DFT results

- TaPt7 (space group I4/mmm): mBEEF (remark: doubtful) density of states within about 0.2 eV of the Fermi level 0.806 states/eV per atom
- ZrTe₂ (space group P6₃mc): r2SCAN+D3(BJ) density of states within about 0.2 eV of the Fermi level 0.255 states/eV per atom, shear modulus (Hill average) 15.76 GPa, Young's modulus (Hill average) 39.14 GPa, elastic constant C11 71.16 GPa, elastic constant C12 14.90 GPa, elastic constant C13 9.34 GPa
- TiPdIn (space group P63/mmc), (10-10) surface, 16.0 Å film: HSE06 density of states within about 0.2 eV of the Fermi level 0.624 states/eV per atom
- Y4ScS4 (space group I4/m), (110) surface, 11.9 Å film: PBEsol density of states within about 0.2 eV of the Fermi level 0.666 states/eV per atom
- Ti3Ni2Zn3 (space group P-62m): r2SCAN density of states within about 0.2 eV of the Fermi level 0.738 states/eV per atom
- Co2AsTe2, sheet, two layers, parallel, Te over Te: HISS+SOC density of states within about 0.2 eV of the Fermi level 0.149 states/eV per atom
- TiCr2 (space group Fd-3m), -0.5% uniaxial strain along [111]: EV93 density of states within about 0.2 eV of the Fermi level 0.521 states/eV per atom
- Mo₃TiC₂Ge₂ (space group P3m1), at the lattice parameters of Nb₃TiC₂Ge₂: r2SCAN (remark: doubtful) density of states within about 0.2 eV of the Fermi level 0.433 states/eV per atom
- HfPbS₃Te (space group P3m1), at the lattice parameters of HfSnS₃Te: vdW-DF2 density of states within about 0.2 eV of the Fermi level 0.512 states/eV per atom
- Ti₂ZrS₄Se₂ (space group P3m1): rVV10 density of states within about 0.2 eV of the Fermi level 0.215 states/eV per atom
- WPd8 (space group I4/mmm): r2SCAN density of states within about 0.2 eV of the Fermi level 0.681 states/eV per atom, shear modulus (Hill average) 73.19 GPa, Young's modulus (Hill average) 196.2 GPa, elastic constant C11 318.7 GPa, elastic constant C12 119.5 GPa, elastic constant C13 174.6 GPa
- AmI₃ (space group P6₃/m): LDA+U (remark: doubtful) density of states within about 0.2 eV of the Fermi level 0.762 states/eV per atom, spin polarisation near the Fermi level 44.79 %
- MgRh₂O₆ (space group P-31m): r2SCAN density of states within about 0.2 eV of the Fermi level 0.875 states/eV per atom, shear modulus (Hill average) 67.69 GPa, Young's modulus (Hill average) 173.9 GPa, elastic constant C11 252.9 GPa, elastic constant C12 109.0 GPa, elastic constant C13 95.27 GPa
- TiAl2 (space group P6/mmm): LDA density of states within about 0.2 eV of the Fermi level 1.022 states/eV per atom, mean Fermi velocity 2.479 10⁵ m/s
- quaternary Heusler CrFeCoGe (space group F-43m): PBEsol+SOC density of states within about 0.2 eV of the Fermi level 0.755 states/eV per atom, largest spin moment on one atom 1.721 μB, largest orbital moment on one atom, in size 0.030 μB
- InSnSb₂ (space group Cmmm), at the lattice parameters of AuSnSb₂: HISS density of states within about 0.2 eV of the Fermi level 0.418 states/eV per atom
- Hf₂MnRh(110) (space group P4/mmm), thickness t = 11.2 Å: HSE06 density of states within about 0.2 eV of the Fermi level 0.299 states/eV per atom, spin polarisation near the Fermi level -15.03 %, largest spin moment on one atom 3.867 μB
- Mg₄RhHg₂Ag (space group R-3m): SCAN density of states within about 0.2 eV of the Fermi level 0.314 states/eV per atom
- ScZr₃Ge₂ (space group P-4m2): revTPSS density of states within about 0.2 eV of the Fermi level 0.802 states/eV per atom
- ZnAsP (space group P3m1), on the lattice of ZnSbP: HSE06 density of states within about 0.2 eV of the Fermi level 0.294 states/eV per atom, mean Fermi velocity 8.528 10⁵ m/s
- LiMoPO (space group Pmma), -2.4% biaxial strain in the (100) plane: vdW-DF2 (remark: doubtful: the k-mesh, or the interpolation on it, may be too coarse) density of states within about 0.2 eV of the Fermi level 0.652 states/eV per atom
- AgLi₈ (space group I4/mmm): BEEF-vdW density of states within about 0.2 eV of the Fermi level 0.459 states/eV per atom
- Ba₂CuZn (space group R3m), 3 GPa: r2SCAN+D3(BJ) density of states within about 0.2 eV of the Fermi level 0.790 states/eV per atom, mean Fermi velocity 3.930 10⁵ m/s
- TiS₂ (space group P6₃/mmc): LDA (VWN) density of states within about 0.2 eV of the Fermi level 0.437 states/eV per atom
- Ca₃YPt₄ (space group I4/mmm): r2SCAN density of states within about 0.2 eV of the Fermi level 0.300 states/eV per atom
- fcc Ag: SCAN density of states within about 0.2 eV of the Fermi level 0.254 states/eV per atom, mean Fermi velocity 14.77 10⁵ m/s, Drude plasma energy (mean over directions) 9.375 eV, resistivity times mean free path, ρλ (mean over directions) 8.414 10⁻¹⁶ Ω m² [observed: plasma energy = 8.9 eV (Drude fit to optical data)]
- SrCu2O3 (space group Cmmm), +3.6% shear strain between [001] and [010]: vdW-DF density of states within about 0.2 eV of the Fermi level 0.315 states/eV per atom
- MoFeIr2 (space group P4/mmm): r2SCAN density of states within about 0.2 eV of the Fermi level 0.633 states/eV per atom, mean Fermi velocity 4.308 10⁵ m/s
- Sr₂PdLiAs₂ (space group P-6m2), uniaxial [010] strain of -0.5%: PBEsol density of states within about 0.2 eV of the Fermi level 0.553 states/eV per atom, energy relative to the unstrained cell 0.174 meV/atom, uniaxial stress, positive in tension -0.494 GPa
- Au₄Cu₂Zn₃, (001)-oriented film, ca. 12 Å thick, in the ordered crystal's own setting, outermost Au sites occupied by Ag: BEEF-vdW density of states within about 0.2 eV of the Fermi level 0.273 states/eV per atom
- NiCuAl2 (space group P4/mmm): PBEsol density of states within about 0.2 eV of the Fermi level 0.241 states/eV per atom, mean Fermi velocity 9.027 10⁵ m/s, shear modulus (Hill average) 67.34 GPa, Young's modulus (Hill average) 176.3 GPa, elastic constant C11 280.6 GPa, elastic constant C12 46.55 GPa
- Co₂ZrGe₂ (space group I4/mmm), +1.6% (110) biaxial strain, out-of-plane dimension fixed: optB88-vdW density of states within about 0.2 eV of the Fermi level 0.676 states/eV per atom